monoclinic GeMoO4 (P21/c) by HSE06 hybrid DFT => bulk modulus calculated with the HSE06 hybrid functional 253 GPa, shear modulus (HSE06) 122 GPa, HSE06 Young's modulus 315 GPa
orthorhombic CdBaPo2 (Pnma) by HSE06+D3 => bulk modulus calculated with the HSE06 hybrid functional 28 GPa, shear modulus (HSE06) 12 GPa, HSE06 Young's modulus 31 GPa, average speed of sound 1.37 km/s, modulus of rigidity for the most compliant shear plane and direction 3.4 GPa
α-GaCuO2 by HSE06 hybrid DFT => bulk modulus calculated with the HSE06 hybrid functional 170 GPa, shear modulus (HSE06) 63 GPa, HSE06 Young's modulus 169 GPa; vs measured: bulk modulus 202 GPa (delafossite, powder)